DFT results

Q: What does r²SCAN+U give for Mn2O3 [R-3]?
A: The shear modulus μ is 72.0 GPa, the Young's modulus is 190 GPa, the Poisson's ratio ν is 0.32, the crystal density is 5.11 g/cm3, the bulk modulus −V(∂P/∂V) is 175 GPa and the universal elastic anisotropy index is 0.38.
In the lab, Mn2O3 (Ia-3) shows a bulk modulus of 169.1 GPa (powder, synchrotron X-ray diffraction in a diamond anvil cell). In the lab, Mn2O3 (phase not stated) shows a density of 4.89 g/cm³ (298 K).

Task: estimate the DFT-PBEsol result for monoclinic Zr3Ni4Ge2Si2 [C2/m] (remark: doubtful: it relaxed to a cell whose proportions differ from the given one's by over 8%).
Answer: mean density of states in a window of roughly ±0.4 eV centred on E_F 0.409 states/eV per atom

Q: What does derived from r²SCAN and from the RPA on formation and cohesion (on r²SCAN's orbitals) give for orthorhombic titanium zinc nitride (Ti2ZnN) [Cmcm]?
A: The formation energy difference (RPA − DFT) is 0.127 eV/atom.

Q: What does r²SCAN+rVV10 with HSE06 band edges give for the columbite-type CaNb2O6(010)/cubic Cu3VS4(110) interface?
A: The valence band lineup (CaNb2O6 measured from Cu3VS4) is -3.26 eV and the conduction band lineup (CaNb2O6 measured from Cu3VS4) is 0.02 eV.

Task: estimate the r²SCAN+rVV10 result for a trigonal SrZn2As2(0001)/cubic ZrO2(111) junction.
Answer: ideal work of separation (W_sep) 0.562 J m⁻², closest atomic contact across the interface 2.04 Å and interface dipole potential step ΔV 0.824 eV

Q: What does RPA@r²SCAN give for tetragonal LaNi2B2C [I4/mmm]?
A: The enthalpy of formation is -0.42 eV/atom.

Q: What does HSE06 + SOC give for conduction electrons in rhombohedral barium platinum fluoride (BaPtF) [R-3m]?
A: The thermopower at 300 K for a doping level of 1e+18 cm⁻³ is -365 uV/K, the thermopower at 300 K for a doping level of 1e+19 cm⁻³ is -179 uV/K and the thermopower at 300 K for a doping level of 1e+20 cm⁻³ is -53 uV/K.

Q: What does DFT-PBEsol give for tetragonal cobalt beryllium silicide (Co2Be2Si) [I4/mmm]?
A: The shear modulus μ is 74 GPa and the Young's modulus is 199 GPa.

Task: estimate the hybrid DFT (HSE06) result for monoclinic cadmium manganese sulfide (CdMnS2) [Cm] ((100) biaxial strain, ε = -1%).
Answer: magnetic moment 0.00 Bohr magnetons per atom

Q: What does r²SCAN+U, at the ground state's structure give for tetragonal Sr3GeO5 [P4/ncc]?
A: The estimated E_C − E_5d(Ce³⁺) is 0.16 eV.

Task: estimate the r²SCAN+rVV10 result for γ-ZnCl2 (T = 300 K).
Answer: force from third-order IFCs as % of that from second-order IFCs at classical thermal displacements 24, 100 × τ_4ph⁻¹/τ_total⁻¹ for heat-carrying modes 31 and percent of lattice heat conduction due to interband phonon tunneling 4

Task: estimate the DFT (r2SCAN) result for tetragonal intermetallic CrMnRh2 [P4/mmm].
Answer: real part of the dielectric constant at a wavelength of 633 nm 2.5 and imaginary part of the dielectric constant at a wavelength of 633 nm 28

Task: estimate the HSE12 result for Sc8SnSiGe2S4 [C2/m].
Answer: calculated electronic band gap 0.00 eV

Task: estimate the DFT (r2SCAN) result for hexagonal intermetallic Hf3Ni2RhAl3 [P-62m].
Answer: shortest Rh–Al distance 2.51 Å, shortest Ni–Al distance 2.57 Å and shortest Hf–Ni distance 2.72 Å

Q: What does DFT (r2SCAN) give for the (100) surface plane of tetragonal lanthanum silver fluoride (LaAgF4) [P4/mmm]?
A: The surface energy γ is 0.53 J m⁻².

Task: estimate the r²SCAN+U+rVV10 result for monoclinic cesium silver copper bromide (Cs2AgCu2Br6) [C2/m].
Answer: average volume per atom 30.8 A^3/atom

Task: estimate the r²SCAN + SOC result for conduction electrons in titanite-type CaAlTaO5.
Answer: peak relaxation-time-normalized power factor at 300 K 18 ×10¹⁰ W/(m K² s), peak relaxation-time-normalized power factor at 600 K 39 ×10¹⁰ W/(m K² s) and peak relaxation-time-normalized power factor at 900 K 56 ×10¹⁰ W/(m K² s)

Q: What does DFT (r2SCAN) give for cubic intermetallic MnSn [P213]?
A: The wavenumber of the lowest-lying optical phonon at the Brillouin zone centre (negative if imaginary) is 50.27 cm^-1.

Task: estimate the r²SCAN+rVV10 result for CaHg3Cd3O6(OH)Cl [C2/m].
Answer: enthalpy of formation -1.25 eV/atom

Q: What does DFT (r2SCAN) give for Ca2NiSn3 [Fmmm]?
A: The DOS at the Fermi level is 0.45 per eV per atom.

Q: What does DFT (r2SCAN) give for AlN [P42/mnm]?
A: The shear modulus μ is 109 GPa, the Young's modulus is 276 GPa, the Poisson's ratio ν is 0.27, the crystal density is 3.14 g/cm3, the bulk modulus −V(∂P/∂V) is 197 GPa and the universal elastic anisotropy index is 0.35.
In the lab, AlN (P63mc) shows a shear modulus of 137 GPa (ceramic, 298 K, hot-pressed). In the lab, AlN (hexagonal, P63mc) shows a Young's modulus of 310 GPa, a Poisson's ratio of 0.25 (ceramic) and a density of 3.255 g/cm³ (298 K). In the lab, AlN (wurtzite, P63mc) shows a bulk modulus of 210 GPa (300 K).

Task: estimate the r²SCAN+rVV10 result for cubic cesium lead tin chloride (Cs4PbSn3Cl12) [Im-3m].
Answer: electron density-of-states effective mass 0.90 mₑ, effective density of states for electrons at T = 300 K 2.2e+19 cm^-3, CB1–CB2 separation 0.00 eV, m_h* 0.12 mₑ, valence band DOS mass 0.12 mₑ and VB effective density of states at 300 K 9.8e+17 cm^-3

Task: estimate the DFT (r2SCAN) result for tetragonal copper gallium aluminum sulfide (Cu2GaAlS4) [I-4].
Answer: maximum longitudinal piezoelectric coefficient e_33* 0.14 C m⁻², effective d_33 along the optimum direction 1.3 pC/N, largest shear piezoelectric modulus d 2.3 pC/N, hydrostatic charge coefficient d_h (absolute value) 0.0 pC/N, max. longitudinal piezo voltage constant g 16.7 mV m/N and highest thickness coupling coefficient k_t² 0.2 %

Task: estimate the r²SCAN+U result for orthorhombic strontium manganese gallium oxide (Sr2MnGaO5) [Fmmm].
Answer: hole effective mass along the c axis 1.2 mₑ, hole eff. mass (b direction) 2.8 mₑ and a-axis hole effective mass 3.2 mₑ

Q: What does DFT-PBEsol give for the (11-20) surface plane of hexagonal barium gold oxide (BaAuO2) [P63/mmc] (10.5-Å-thick slab)?
A: The work function is 4.48 eV.

Q: What does SOGGA give for trigonal Hg2Zn4S3Se3 [P3m1]?
A: The average volume per atom is 22.6 A^3/atom.

Q: What does r²SCAN with HSE06 band edges give for iron substituting for bismuth (Fe_{Bi}) in epsilon-Bi2O3?
A: The zero-phonon line (ZPL) for electron capture at q = +1 is 2.01 eV, the Franck–Condon relaxation energy on electron trapping by the +1 charge state is 1.10 eV, the luminescence peak if a centre of charge +1 captures an electron radiatively is 0.91 eV and the 300 K emission peak width (FWHM) for capture of a CBM electron by the +1 charge state is 0.67 eV.

Task: estimate the DFT (r2SCAN) result for Y4ZrN5 [I4/m].
Answer: Im ε_inter at ħω = 3 eV 5.1 and Im ε_inter at ħω = 5 eV 4.2

Q: What does DFT (r2SCAN) give for the (10-11) surface of Sc2AsSe [R-3m] (ending in Se over Sc and, on the other side, ending in Sc over As)?
A: The mean specific surface energy is 1.19 J m⁻² and the average of the principal surface stresses (mean of both faces, tension positive) is 1.0 N/m.

Task: estimate the r²SCAN+rVV10 with HSE06 band edges result for the scheelite ZrGeO4(001)/cubic Rb2TeCl6(100) interface.
Answer: valence band lineup (ZrGeO4 measured from Rb2TeCl6) -1.51 eV and conduction band lineup (ZrGeO4 measured from Rb2TeCl6) 1.24 eV

Task: estimate the r²SCAN+rVV10 result for monoclinic B2O3 [C2/m].
Answer: average volume of boron atoms by Bader partitioning 1.4 Å^3 and average volume of oxygen atoms by Bader partitioning 14.6 Å^3

Task: estimate the r²SCAN+rVV10 result for cubic magnesium telluride (MgTe) [Fm-3m] (T = 300 K).
Answer: wavenumber below which vibrational modes carry 50% of the heat current 41 cm^-1 and wavenumber below which vibrational modes carry 90% of the heat current 88 cm^-1